Calculated properties

BaAu2O4 (I41/a) / HSE06 hybrid DFT / magnetization M 0.00 μB per atom
tetragonal BaSr2Eu2Cl10 (No. 139) / r²SCAN+rVV10 / absolute difference between majority- and minority-spin VBM energies 4.09 eV / CBM offset between the two spin channels 0.15 eV
CuPS (Pnma) / DFT-LDA / density of states N(E) averaged over approximately EF ± 0.4 eV 0.142 states/eV per atom
monoclinic NiPtTe4 (No. 10) / r²SCAN+rVV10 / theoretical E_gap 0.00 eV
double perovskite Sr2InTaO6 / HSE06 hybrid DFT / theoretical smallest valence-to-conduction band separation at the same k-point 6.01 eV; vs experiment: band gap 3.84 eV (powder, diffuse reflectance)
orthorhombic Hf2V2FeRuNi2 (No. 25), (2,2) superlattice / r2SCAN meta-GGA / mean nearest-neighbour (NN) distance of iron for a coordination number of 13 2.713 Å
trigonal MgCuSi (No. 157), neutral Cu antisite on the Si site (next to 6 Cu and 3 Mg), 27 atoms per supercell / r2SCAN meta-GGA / density of states N(E) averaged over approximately EF ± 0.4 eV 0.343 states/eV per atom
rhombohedral AgIn4SnSe8 (No. 160) / r²SCAN+rVV10 / CIELAB lightness L* 61 / a* -2 / CIE b* -4 / CIELAB chroma C* 5
CdMn3I8 (R-3m) / r²SCAN+U+rVV10 / valence-band hole effective mass within the ab plane 1.4 m₀
orthorhombic Ti3O5 (No. 36) / r²SCAN+U / TCW 11 K
monoclinic Ga4SnO8 (No. 12), for T = 300 K / r2SCAN meta-GGA / κ-weighted median phonon group velocity for transport along the most conductive direction 2.7 km s⁻¹ / median τ of heat-carrying phonons along the κ_max direction 9.1 ps
rhombohedral Mg3N2 (No. 167), (10-11)-oriented surface, terminated by half a layer of Mg, with N, Mg and Mg beneath / r2SCAN meta-GGA / occupied surface-state energy relative to the VBM 0.57 eV / depth of empty surface states below the conduction band minimum 0.51 eV / isotropic surface stress f (tensile positive) -0.9 N/m
tetragonal Nb4CN4 (No. 87), (001)-oriented surface, slab: large / RPBE / ΔE_NH3* (RPBE) -0.56 eV
cubic CaTiO3 (Pm-3m) / revTPSS / lattice parameter a 3.865 Å; vs experiment: a = 3.85 Å (cubic perovskite, pseudocubic)
TaAs2(20-1) [C2/m]/BaMgF4(010) [Cmc21] interface / r²SCAN+rVV10 / d_min (film–substrate) 2.96 Å / interfacial dipole shift 0.171 eV
post-perovskite CaRuO3 / r²SCAN and HSE06 / maximum polar-mode LO frequency ωLO 788 cm^-1
monoclinic SiBCNH3Cl5 (No. 11) / r²SCAN+rVV10 / dE_g/dP -106 meV/GPa / theoretical slope of Eg versus the natural logarithm of volume 1.08 eV / theoretical direct-gap volume deformation potential aV 0.43 eV / bulk modulus 10.2 GPa
tetragonal TbNi2Si2 (No. 139) / r2SCAN meta-GGA / density of states at the Fermi level 0.60 per eV per atom
La4SbAs2P (P2/m) / HSE06 hybrid DFT / theoretical E_gap 0.00 eV
orthorhombic Fe3Ge (No. 59) / r2SCAN meta-GGA / density of states at the Fermi level 0.47 per eV per atom
SrCdP2O7 (P21/c) / HSE06 hybrid DFT / theoretical E_gap 5.68 eV
monoclinic BaSrCuO3 (No. 12) / r²SCAN+U / avg. Bader charge (Ba) 1.50 e / avg. Bader charge (Sr) 1.57 e / avg. Bader charge (Cu) 0.94 e / avg. Bader charge (O) -1.33 e
corundum (Al2O3), Cl replacing O / PBE0 (remark: the host may rearrange around Cl_O(-1)) / trap level Et − Ev (-/+) 8.17 eV
Co(0001) [P63/mmc]/HfO2(101) [P42/nmc] / r²SCAN+rVV10 with HSE06 band edges (remark: this method failed a lab check: a barrier's change between two metals on one substrate) / electron barrier height 2.63 eV / hole barrier height 3.68 eV
Ca5La3Cu8O16 (P4/mmm) / r2SCAN meta-GGA / transparency bandwidth above the lowest plasmon energy 0.22 eV / hyperbolic bandwidth 1.48 eV / C* value in CIELAB colour space 8 / L* value 42 / a* value 2 / b* -8
tetragonal Sr2RhPt3Sb4 (No. 115) / r2SCAN meta-GGA / free-carrier plasma frequency 3.97 eV / root-mean-square Fermi velocity 5.00 ×10⁵ m/s / bulk resistivity × electron mean free path 17.1 ×10⁻¹⁶ Ω m² / lowest plasma frequency ωp 2.56 eV / largest intraband plasma frequency 4.52 eV / resistivity × MFP along the best axis 12.8 ×10⁻¹⁶ Ω m²
monoclinic RaCrF6 (No. 12) / r²SCAN+U / average spin moment ms per Cr site including the moments it induces 2 μ_B
tetragonal SrMgTiPt2 (No. 119) / SevenNet-l3i5 (machine-learned potential) / atomic volume 21.5 Å^3/atom
tetragonal Zn2SnSe4 (No. 82) / r²SCAN+rVV10 / convex hull distance ΔE_hull 27 meV/atom / E_coh 3.16 eV/atom / crystallographic density Dx 5.35 g/cc / DFT+SOC formation energy -0.634 eV/atom
orthorhombic Rb2PrCl5 (No. 62) / r²SCAN+rVV10 / mh* (∥ a) 7.1 m₀ / b-axis hole mass mh,b 12 m₀ / c-axis hole effective mass 24 m₀
FeCoAlGe (F-43m) / r2SCAN meta-GGA / free-carrier plasma frequency 3.61 eV / root-mean-square Fermi velocity 5.53 ×10⁵ m/s / bulk resistivity × electron mean free path 21.7 ×10⁻¹⁶ Ω m²
triclinic BaCa2CuF8 (No. 2) / r²SCAN shifted to the HSE06 gap / index of refraction at 589 nm along a principal axis tilted 44° from b 1.45 / RI at 589 nm (40° from the c axis) 1.48 / index of refraction at 589 nm along a principal axis tilted 48° from a 1.48